Within r2SCAN+U, triclinic CoMnP₂O₇ in P1 is found to have a total magnetic moment per atom of 0.00 Bohr magnetons per atom. Within r2SCAN, La2N2S in C2/c is found to have a total magnetic moment per atom of 0.00 Bohr magnetons per atom. Within HSE06, tetragonal Gd₂Zn₂In in P4/mbm (lattice fixed to that of Gd₂Cu₂In) is found to have a total magnetic moment per atom of 3.05 Bohr magnetons per atom. Within r2SCAN+U, monoclinic Ca₂NiOsO₆ in P2₁/c is found to have a total magnetic moment per atom of 0.00 Bohr magnetons per atom. Measurements on it find a saturation moment per atom of 0.048 μB (powder, 5 K, SQUID hysteresis loop to 5 T). Within HSE06, orthorhombic K₃SeF in Pnma is found to have a total magnetic moment per atom of 0.00 Bohr magnetons per atom. Within r2SCAN+rVV10, cubic Rb₂LiAmBr₆ in Fm3̄m is found to have a total magnetic moment per atom of 0.60 Bohr magnetons per atom. Within r2SCAN, Ta2Mn21C6 in Fmm2 is found to have a total magnetic moment per atom of 0.97 Bohr magnetons per atom. Within r2SCAN, monoclinic Ba₃PdIn₂ in C2/c is found to have a total magnetic moment per atom of 0.00 Bohr magnetons per atom.